Mg2Na3O16P5 (P2/c, monoclinic) was studied in r2SCAN shifted to the HSE06 gap, where its n (λ = 589 nm, E at 25° to c) equals 1.53, its RI at 589 nm (along b) equals 1.53 and its refractive index at 589 nm in a direction 25° from the a axis equals 1.55. MoSe6W2 (P3m1, trigonal) was studied in r2SCAN+rVV10 shifted to the HSE06 gap, where its index of refraction at 589 nm for light polarized perpendicular to the c-axis equals 4.67 and its c-axis refractive index at 589 nm equals 3.19. Cd2SSe (P3m1, trigonal) was studied in r2SCAN+rVV10 shifted to the HSE06 gap, where its index of refraction at 589 nm for light polarized perpendicular to the c-axis equals 2.57 and its c-axis refractive index at 589 nm equals 2.67. As measured, Cd2SSe (alloy, P63mc) has a refractive index of 2.35 (film, transmission). Within r2SCAN+rVV10 shifted to the HSE06 gap, C8H8Cl2O4S (P-1, triclinic) is found to have a refractive index at 589 nm in a direction 37° from the a axis of 1.67, a refractive index at 589 nm in a direction 36° from the b axis of 1.76 and a n (λ = 589 nm, E at 40° to c) of 1.77. C9H10N2O (P-1, triclinic) was studied in r2SCAN+rVV10 shifted to the HSE06 gap, where its refractive index at 589 nm in a direction 22° from the a axis equals 1.58, its refractive index at 589 nm in a direction 9° from the b axis equals 1.94 and its n (λ = 589 nm, E at 57° to c) equals 2.13. Br4FeRa (I4122, tetragonal) was studied in r2SCAN+U+rVV10 shifted to the HSE06 gap, where its index of refraction at 589 nm for light polarized perpendicular to the c-axis equals 1.76 and its c-axis refractive index at 589 nm equals 1.81. NaO5S3U3 (P-62m, hexagonal) was studied in r2SCAN shifted to the HSE06 gap, where its index of refraction at 589 nm for light polarized perpendicular to the c-axis equals 3.96 and its c-axis refractive index at 589 nm equals 2.40. Within r2SCAN shifted to the HSE06 gap, Ba(OH)Br (Pnma) is found to have a refractive index na at 589 nm of 1.77, a RI at 589 nm (along b) of 1.81 and a c-axis refractive index at 589 nm of 1.76. Within r2SCAN+rVV10 shifted to the HSE06 gap, MoRb2S3 (P-1, triclinic) is found to have a refractive index at 589 nm in a direction 9° from the a axis of 1.94, a refractive index at 589 nm in a direction 39° from the b axis of 2.13 and a n (λ = 589 nm, E at 33° to c) of 2.97. F6LiPbRh (P-31c, trigonal) was studied in r2SCAN shifted to the HSE06 gap, where its index of refraction at 589 nm for light polarized perpendicular to the c-axis equals 1.71 and its c-axis refractive index at 589 nm equals 1.73. CuMg30NiO32 (P4/mmm) was studied in r2SCAN+U shifted to the HSE06 gap, where its index of refraction at 589 nm for light polarized perpendicular to the c-axis equals 1.68 and its c-axis refractive index at 589 nm equals 1.67. Within r2SCAN+rVV10 shifted to the HSE06 gap, Ag3Na2RbSb2 (R-3m, rhombohedral) is found to have an index of refraction at 589 nm for light polarized perpendicular to the c-axis of 4.25 and a c-axis refractive index at 589 nm of 5.29. Within r2SCAN+rVV10 shifted to the HSE06 gap, Cl6SrTlY (P-31c, trigonal) is found to have an index of refraction at 589 nm for light polarized perpendicular to the c-axis of 1.78 and a c-axis refractive index at 589 nm of 1.75. AgS2O7 (P-1) was studied in r2SCAN shifted to the HSE06 gap, where its n (λ = 589 nm, E at 14° to c) equals 3.72, its refractive index at 589 nm in a direction 45° from the a axis equals 1.66 and its refractive index at 589 nm in a direction 35° from the b axis equals 4.01. sodium thiocarbonate (C2/c, monoclinic) was studied in r2SCAN shifted to the HSE06 gap, where its n (λ = 589 nm, E at 28° to c) equals 1.78, its RI at 589 nm (along b) equals 2.27 and its refractive index at 589 nm in a direction 45° from the a axis equals 2.28. C16H17NO (P21) was studied in r2SCAN+rVV10 shifted to the HSE06 gap, where its refractive index at 589 nm in a direction 19° from the a axis equals 1.72, its n (λ = 589 nm, E at 41° to c) equals 1.79 and its RI at 589 nm (along b) equals 1.81. RaU2O7 (I41/amd) was studied in r2SCAN shifted to the HSE06 gap + spin-orbit coupling, where its index of refraction at 589 nm for light polarized perpendicular to the c-axis equals 2.17 and its c-axis refractive index at 589 nm equals 1.90. Li2AgSnF8 (Cmmm) was studied in r2SCAN shifted to the HSE06 gap, where its refractive index na at 589 nm equals 1.89, its RI at 589 nm (along b) equals 1.48 and its c-axis refractive index at 589 nm equals 1.52. Within r2SCAN+rVV10 shifted to the HSE06 gap, Br6CsSb (C2/m, monoclinic) is found to have a refractive index approximately perpendicular to (001) at a wavelength of 589 nm of 2.27, a RI at 589 nm (along b) of 2.34 and a refractive index at 589 nm in a direction 8° from the a axis of 2.43. Within r2SCAN shifted to the HSE06 gap, Ce2N6PuSr3 (C2/m, monoclinic) is found to have a refractive index approximately perpendicular to (001) at a wavelength of 589 nm of 2.81, a RI at 589 nm (along b) of 3.29 and a refractive index at 589 nm in a direction 7° from the a axis of 3.59. Cl6NaTl2V (C2/m, monoclinic) was studied in r2SCAN+U+rVV10 shifted to the HSE06 gap, where its n (λ = 589 nm, E at 14° to c) equals 1.87, its refractive index at 589 nm in a direction 15° from the a axis equals 1.92 and its RI at 589 nm (along b) equals 1.93. Br4I2K2Se (I4/m, tetragonal) was studied in r2SCAN+rVV10 shifted to the HSE06 gap, where its index of refraction at 589 nm for light polarized perpendicular to the c-axis equals 2.66 and its c-axis refractive index at 589 nm equals 3.40. Within r2SCAN shifted to the HSE06 gap, Mg2ZnCrN4 (I-42m) is found to have an index of refraction at 589 nm for light polarized perpendicular to the c-axis of 2.92 and a c-axis refractive index at 589 nm of 2.61. Within r2SCAN shifted to the HSE06 gap, Cu2GeS2Te2Zn (C2, monoclinic) is found to have a RI at 589 nm (along b) of 3.04, a c-axis refractive index at 589 nm of 3.05 and an index of refraction for 589 nm light polarized perpendicular to the bc-plane of 3.84. C10H6Cl4CuF2N2 (P-1, triclinic) was studied in r2SCAN+rVV10 shifted to the HSE06 gap, where its refractive index at 589 nm in a direction 40° from the a axis equals 1.62, its n (λ = 589 nm, E at 47° to c) equals 1.83 and its refractive index at 589 nm in a direction 41° from the b axis equals 1.87. Within r2SCAN shifted to the HSE06 gap, DyMoNa2O8P (Ibca, orthorhombic) is found to have a refractive index na at 589 nm of 1.74, a RI at 589 nm (along b) of 1.79 and a c-axis refractive index at 589 nm of 1.76. Within r2SCAN shifted to the HSE06 gap, TlPd(SO4)2 (P-1) is found to have a refractive index at 589 nm in a direction 53° from the b axis of 2.06, a refractive index at 589 nm in a direction 39° from the b axis of 2.19 and a refractive index at 589 nm in a direction 39° from the a axis of 2.23. BiEuIO2 (P21/m, monoclinic) was studied in r2SCAN shifted to the HSE06 gap, where its n (λ = 589 nm, E at 16° to c) equals 2.26, its refractive index at 589 nm in a direction 30° from the a axis equals 2.24 and its RI at 589 nm (along b) equals 2.36. Within r2SCAN+U shifted to the HSE06 gap, cobalt metastannate (R3c, rhombohedral) is found to have an index of refraction at 589 nm for light polarized perpendicular to the c-axis of 2.12 and a c-axis refractive index at 589 nm of 2.05. Within r2SCAN+rVV10 shifted to the HSE06 gap, KCuSbCl6 (P1) is found to have a refractive index at 589 nm in a direction 24° from the b axis of 1.90, a n (λ = 589 nm, E at 52° to c) of 2.06 and a refractive index at 589 nm in a direction 25° from the a axis of 2.12. HoO8RbSe2 (P-3, trigonal) was studied in r2SCAN shifted to the HSE06 gap, where its index of refraction at 589 nm for light polarized perpendicular to the c-axis equals 1.63 and its c-axis refractive index at 589 nm equals 1.65. Within r2SCAN+rVV10 shifted to the HSE06 gap, PuICl6 (C2/m) is found to have a n (λ = 589 nm, E at 13° to c) of 2.01, a refractive index at 589 nm in a direction 31° from the a axis of 2.31 and a RI at 589 nm (along b) of 2.77.